Mo3Sb (molybdenum antimonide) [Pm-3n]; WC; electronic DOS in a window of about ±0.2 eV centered on the Fermi energy 0.605 states/eV per atom
Sc-Ti-Ru compound ScTiRu [P-62m]; r2SCAN meta-GGA; electronic DOS in a window of about ±0.2 eV centered on the Fermi energy 1.117 states/eV per atom
BaSbAs [P3m1]; HSE06 hybrid DFT; electronic DOS in a window of about ±0.2 eV centered on the Fermi energy 0.163 states/eV per atom
Hf-Mo compound Hf4Mo [C2/m]; r2SCAN meta-GGA; electronic DOS in a window of about ±0.2 eV centered on the Fermi energy 0.973 states/eV per atom; energy relative to the R-3m phase 15.06 meV per atom
Sr-Mg-In-Sn compound SrMg2InSn [I4mm]; HISS+SOC; electronic DOS in a window of about ±0.2 eV centered on the Fermi energy 0.204 states/eV per atom
AuCu [P-6m2]; DFT (PBEsol); electronic DOS in a window of about ±0.2 eV centered on the Fermi energy 0.301 states/eV per atom; average Fermi velocity 11.08 10⁵ m/s; VRH shear modulus G 38.57 GPa; isotropic Young's modulus in the Voigt–Reuss–Hill (VRH) scheme 107.5 GPa; elastic stiffness constant C11 207.8 GPa; elastic stiffness constant C12 160.6 GPa; vs experimental value: AuCu (fcc, Fm-3m): Young's modulus 102.97 GPa (polycrystal)
Mo4SnPN2 [P-6m2], fixed Ti4SnPN2 cell; r2SCAN+SOC; electronic DOS in a window of about ±0.2 eV centered on the Fermi energy 0.788 states/eV per atom
Hg-Ag compound Hg7Ag2 [P-31m]; rSCAN; electronic DOS in a window of about ±0.2 eV centered on the Fermi energy 0.309 states/eV per atom
W-Pd-Pt compound WPd2Pt [I4/mmm], +4.5% isotropic strain within the (001) plane; r2SCAN meta-GGA; electronic DOS in a window of about ±0.2 eV centered on the Fermi energy 0.726 states/eV per atom; average Fermi velocity 3.950 10⁵ m/s; strain energy 61.15 meV per atom; mean in-plane stress (negative in compression) 12.69 GPa
Pt-Rh compound PtRh3 [Pmm2], fixed PtAu3 cell; DFT (PBEsol); electronic DOS in a window of about ±0.2 eV centered on the Fermi energy 2.340 states/eV per atom; average Fermi velocity 2.553 10⁵ m/s; free-carrier plasma energy averaged over all directions 6.368 eV; directionally averaged resistivity–mean free path product 4.349 10⁻¹⁶ Ω m²
Sc-Ag-Ga compound ScAgGa [P-6m2], +0.75% axial strain in the [1-100] direction; HISS; electronic DOS in a window of about ±0.2 eV centered on the Fermi energy 0.397 states/eV per atom; average Fermi velocity 6.488 10⁵ m/s; strain energy 0.621 meV per atom; uniaxial stress (+ tensile, − compressive) 1.225 GPa
Y-Cu-Al compound YCu2Al3 [P6/mmm]; HSE06 hybrid DFT; electronic DOS in a window of about ±0.2 eV centered on the Fermi energy 0.206 states/eV per atom
Ca-Pd-Ga compound Ca2Pd6Ga [C2/m], +2% uniaxial deformation along [100], cell otherwise fixed; r2SCAN+rVV10; electronic DOS in a window of about ±0.2 eV centered on the Fermi energy 0.325 states/eV per atom
Sc-Cu-Au compound ScCu5Au4 [C2/m]; r2SCAN meta-GGA; electronic DOS in a window of about ±0.2 eV centered on the Fermi energy 0.329 states/eV per atom
Ba-Sr compound BaSr [P-3m1]; HSE06 hybrid DFT; electronic DOS in a window of about ±0.2 eV centered on the Fermi energy 1.273 states/eV per atom; average Fermi velocity 2.486 10⁵ m/s
Pd, -1.5% isotropic strain within the (111) plane; DFT (PBEsol); electronic DOS in a window of about ±0.2 eV centered on the Fermi energy 2.114 states/eV per atom; average Fermi velocity 3.080 10⁵ m/s; free-carrier plasma energy averaged over all directions 7.692 eV; bare in-plane plasma frequency ωp,ab 7.929 eV; free-carrier plasma energy in the c direction 7.194 eV; directionally averaged resistivity–mean free path product 3.990 10⁻¹⁶ Ω m²; vs experimental value: unstrained Pd (Fm-3m): plasma energy 6.5 eV (crystalline, Drude range up to 0.16 eV, damping 0.16 eV, optical), plasma energy 5.5 eV
Mo-Rh compound MoRh [P4/mmm]; r2SCAN meta-GGA; electronic DOS in a window of about ±0.2 eV centered on the Fermi energy 0.490 states/eV per atom; average Fermi velocity 7.578 10⁵ m/s; VRH shear modulus G 153.7 GPa; isotropic Young's modulus in the Voigt–Reuss–Hill (VRH) scheme 391.8 GPa; elastic stiffness constant C11 572.6 GPa; elastic stiffness constant C12 97.36 GPa
B19 TiAu, -3% isotropic strain within the (100) plane; AM05+SOC; electronic DOS in a window of about ±0.2 eV centered on the Fermi energy 1.130 states/eV per atom; largest local magnetic moment (spin contribution) 0.320 μ_B; highest atom-resolved orbital moment mL in absolute value 0.005 μ_B; vs experimental value: TiAu (Pmma): ordered moment 0.15 μB (for Ti, at 2 K, by neutron diffraction, on a polycrystal)
Mg-Ga compound MgGa2 [P6/mmm]; BLYP; electronic DOS in a window of about ±0.2 eV centered on the Fermi energy 0.383 states/eV per atom
Sc3Au2Rh [P4/mmm]; DFT (PBEsol); electronic DOS in a window of about ±0.2 eV centered on the Fermi energy 0.769 states/eV per atom; VRH shear modulus G 36.47 GPa; isotropic Young's modulus in the Voigt–Reuss–Hill (VRH) scheme 99.88 GPa; elastic stiffness constant C11 151.7 GPa; elastic stiffness constant C12 119.1 GPa; elastic stiffness constant C13 106.9 GPa
Ba-Ag compound BaAg5 [P6/mmm]; HSE06 hybrid DFT; electronic DOS in a window of about ±0.2 eV centered on the Fermi energy 0.456 states/eV per atom
Pd-Cu compound PdCu5 [P-62m]; HSE06 hybrid DFT; electronic DOS in a window of about ±0.2 eV centered on the Fermi energy 0.253 states/eV per atom
Zn3CoN (zinc cobalt nitride) [P4/mmm]; r2SCAN meta-GGA; electronic DOS in a window of about ±0.2 eV centered on the Fermi energy 0.264 states/eV per atom; spin polarisation in the vicinity of the Fermi level -16.29 %; largest local magnetic moment (spin contribution) 0.908 μ_B
Mg3CuZn2 [P4/mmm]; WC; electronic DOS in a window of about ±0.2 eV centered on the Fermi energy 0.307 states/eV per atom; free-carrier plasma energy averaged over all directions 8.385 eV; bare in-plane plasma frequency ωp,ab 8.330 eV; free-carrier plasma energy in the c direction 8.495 eV; directionally averaged resistivity–mean free path product 8.630 10⁻¹⁶ Ω m²; ρ0λ within the basal plane 8.669 10⁻¹⁶ Ω m²